* tetragonal La3Ga2Al [P4/mmm]: r²SCAN quadrupole coupling size (Al) 0.264 MHz, highest NQR line (Al) 0.079 MHz
* monoclinic Pd4AuSe [C2/c]: r²SCAN mean Bader basin volume (Pd) 16.2 Å³, mean Bader basin volume (Au) 18.4 Å³, mean Bader basin volume (Se) 16.6 Å³
* Al2Ga2P2AsSb [Pmm2]: PET-OMAD-S (machine-learned potential) energy of formation -0.3 eV/atom
* YCu3Ga2 [P63/mmc]: r²SCAN interband ε2 (0.5 eV) 58, interband ε2 (0.75 eV) 54, interband ε2 (1 eV) 34, interband ε2 (1.25 eV) 24, interband ε2 (1.5 eV) 17, interband ε2 (2 eV) 13
* Mg2ZnO3 [I4/mmm], -1.6% uniaxial strain along [001]: HSEsol calculated band gap 4.3 eV
* cubic Laves phase cerium dialuminide: r²SCAN interband ε2 (3 eV) 16, interband ε2 (5 eV) 9.8
* tetragonal Ba8Sb5S [I-4]: r2SCAN+rVV10 states at the Fermi level 0.67 per eV per atom
* tetragonal zinc telluride [P42/mnm]: PET-OMat-S (machine-learned potential) volume 31 Å³/atom; vs measured: ZnTe (F-43m): volume = 28.08 Å³/atom (diffraction)
* tetragonal Ba3In2O6 [I4/mmm], hole self-trapping: r²SCAN trapping energy 0.18 eV, level above valence band 0.84 eV, distortion energy 0.66 eV
* trigonal HfAl4C4 [P-3m1]: r2SCAN+SOC (remark: The undoped crystal's own electrons and holes change the coefficient by 10 μV/K or more up to 10²¹ per cm³ at 300 K, up to 10²¹ at 600 K and up to 10²¹ at 900 K, and the second set's often at heavier doping and lower temperature too. Those values, of which some even have their sign reversed, hang on the overlap, and on giving electrons and holes the same relaxation time. r2SCAN can close a real gap) undoped Seebeck coefficient (a, 300 K) 1 μV/K, undoped Seebeck coefficient (a, 600 K) 0 μV/K
* tetragonal Ni6InTe2 [I4mm]: r²SCAN log moment slope with log volume 7.38, hydrostatic bulk modulus 119 GPa
* orthorhombic TaCo5 [Cmmm]: r²SCAN log moment slope with log volume 0.77, hydrostatic bulk modulus 228 GPa
* SrPtCuSb2 [P4/nmm], chemically disordered alloy: r²SCAN (remark: The cell didn't keep the structure that is given, since the atoms of one kind of site moved 0.24 Å together, so its values are those of a distorted form) energy of formation -0.7 eV/atom
* cubic La4Ir7Ge6 [Im-3m]: r²SCAN calculated band gap 0.0 eV
* Y4Ti3O12 [R-3], on the lattice of La4Ti3O12: DD-RSH-CAM calculated smallest direct gap 5.118 eV
* trigonal Cd3Hg5S4Se4 [P3m1]: r2SCAN0 calculated band gap 1.0 eV
* triclinic Ag2CrCl6 [P-1]: HSE calculated least direct gap 0.09 eV
* monoclinic Rb2Na2GeS4 [C2/c]: r2SCAN+rVV10 shifted to the HSE06 gap refractive index at long wavelengths 1.92, electronic permittivity 3.68, refractive index at 589 nm 1.98, birefringence at long wavelengths 0.018, birefringence at 589 nm 0.020, Abbe number 20
* zinc-blende BeTe(110) grown on tetragonal LaOF(100): r2SCAN+rVV10 work of separation 1.69 J/m², shortest distance across 1.53 Å, interface dipole 2.86 eV
* orthorhombic Rb2K2Sr3CaP4 [Fmm2]: r2SCAN+D3(BJ) hole mass (harmonic mean over directions) 0.940 m_e
* triclinic La2Ti3O9 [P-1], electrons in the conduction band: r2SCAN+SOC Seebeck coefficient at 300 K (doping 1e+18 per cm³) -673 μV/K, Seebeck coefficient at 300 K (doping 1e+19 per cm³) -475 μV/K, Seebeck coefficient at 300 K (doping 1e+20 per cm³) -277 μV/K, Seebeck coefficient at 300 K (doping 1e+21 per cm³) -74 μV/K
* YIn3 on 3C-SiC(001): r²SCAN interface energy 1.74 J/m²
* orthorhombic YZn3Ga2 [Immm]: r²SCAN electrons per atom (filled shells, Ga 4p) 3.1, band centre from the Fermi level (filled shells, Ga 4p) -3.27 eV
* triclinic C18H32CdN6O6S2 [P-1]: r2SCAN+rVV10 hole mass (along b) 4.1 m_e
* orthorhombic LaIrPtAl5 [Imm2]: r²SCAN resistivity times mean free path along worst axis 24.5 ×10⁻¹⁶ Ω m²
* VCr4Ga [C2/m]: r²SCAN elastic constant (C46) 0.4 GPa
* monoclinic RbK3Np2Se6 [C2/m]: r2SCAN+rVV10 shifted to the HSE06 gap calculated onset above band gap 0.13 eV, onset of direct absorption at 10 per μm 2.95 eV, direct absorption at 589 nm 3.4 per μm, efficiency of an ideal solar cell 0.5 μm thick by direct absorption 23.6 %
* cubic SrYMg4 [F-43m]: r²SCAN field gradient Vzz (Sr) 0.00 ×10²¹ V/m², field gradient Vzz (Y) 0.00 ×10²¹ V/m², field gradient Vzz (Mg) 0.38 ×10²¹ V/m², field gradient's asymmetry (Mg) 0.00, quadrupole coupling size (Mg) 1.82 MHz, highest NQR line (Mg) 0.546 MHz
* PtZn7 [Fm-3m], +1.5% biaxial strain in the (110) plane, other dimensions held: WC calculated band gap 0.0 eV
* rhombohedral K4PbF6 [R-3c]: HSE calculated band gap 6.2 eV
* scheelite-type calcium selenate, Y on the Ca site, in equilibrium with the host's decomposition products: r2SCAN with HSE06 band edges (remark: further charges may be stable) formation energy with Fermi level in mid gap 0.31 eV
* tetragonal YPd9Ag2 [P4/mmm]: r²SCAN field gradient Vzz (Y) -0.65 ×10²¹ V/m², field gradient's asymmetry (Y) 0.00, field gradient Vzz (Ag) 0.07 ×10²¹ V/m², field gradient's asymmetry (Ag) 0.00